DFT results

compound	space group	system	method	remark	result	measured
V$_2$O$_2$(OH)$_3$	Cm	-	r2SCAN	-	energy above competing phases 3 meV/atom	-
NaTaN$_2$	R$\bar{3}$m	-	r2SCAN	-	volume 11.9 Å³/atom	-
CuAlF$_5$	Pmma	-	r2SCAN	-	density 3.96 g/cm³; energy above competing phases 40 meV/atom; cohesive energy 4.65 eV/atom	-
rock-salt ZrB	Fm-3m	-	PBE	-	volume 14.7 Å³/atom	-
Cs2OsO4F2	R3	-	r2SCAN	-	volume 23.8 Å³/atom	-
Rb$_2$AuSn	P$\bar{4}$m2	-	r2SCAN	-	density 5.00 g/cm³; energy above competing phases 39 meV/atom; cohesive energy 2.36 eV/atom	-
delafossite SmCuO$_2$	-	-	HSE06	4f levels left out	calculated band gap 3.80 eV	-
KLiSe	P4/nmm	(110) plane strained biaxially by -0.75%	PBEsol	-	lattice constant a 4.450 Å; lattice constant c 7.133 Å; density 2.940 g/cm³; mean distance to the nearest neighbour 2.845 Å; shortest distance from K to its first shell of neighbours 3.288 Å; longest distance from K to its first shell of neighbours 3.328 Å	unstrained KLiSe (P4/nmm): a = 4.517, c = 7.241 Å (diffraction)
NaLiAgSn	F$\bar{4}$3m	-	r2SCAN	-	volume 19.7 Å³/atom	-
lithium bromide	Fm$\bar{3}$m	keeping the LiCl lattice	PBE	-	calculated smallest direct gap 5.961 eV	unstrained LiBr (NaCl structure, Fm-3m): band gap 7.95 eV
cubic boron nitride	-	-	r2SCAN	-	electron effective mass 0.38 m_e	-
NaPt	P6$_3$/mmc	-	r2SCAN	-	density 9.49 g/cm³; cohesive energy 3.71 eV/atom; states at Fermi level 0.248 per eV per atom	-